formula	symmetry	system	theory	γ_el [mJ/(mol K²)]	experiment
orthorhombic MnFe	#65	(010) in-plane biaxial strain of -1.2%	PBEsol+DMFT	14.082	-
monoclinic VCo3Pd2	#12	same cell size and shape as VCo3Ni2	PBEsol+DMFT	25.842	-
B20 NiSi	P213	-1.2% uniaxial strain along [111]	PBEsol+DMFT	1.374	unstrained NiSi (Pnma): Sommerfeld coefficient = 1.73 mJ/(mol K²)
Pt4Ni4Ga	-	thin (100)-oriented layer, thickness: approx. 8 Å, indexing: ordered cell, substitution: Au for outermost Ni	PBEsol+DMFT	27.450	-
tetragonal TiTa5Pt2	#115	-	PBEsol+DMFT	12.944	-
orthorhombic Co2Pd2Ni3	#44	-	PBEsol+DMFT	210.77	-
hexagonal WTi2S6	#187	same cell size and shape as WMo2S6	PBEsol+DMFT	1.773	-
tetragonal Ti2TaBi	#123	-	PBEsol+DMFT	8.468	-
monoclinic Sr2WTiO6	#12	-	PBEsol+DMFT	8.28	-
rhombohedral AlCo3Ag	#160	-	PBEsol+DMFT	68.05	-
rhombohedral ordered VSe0.25S1.75	#160	-	PBEsol+DMFT	8.511	-
ZrVW4	F-43m	-	PBEsol+DMFT	9.582	-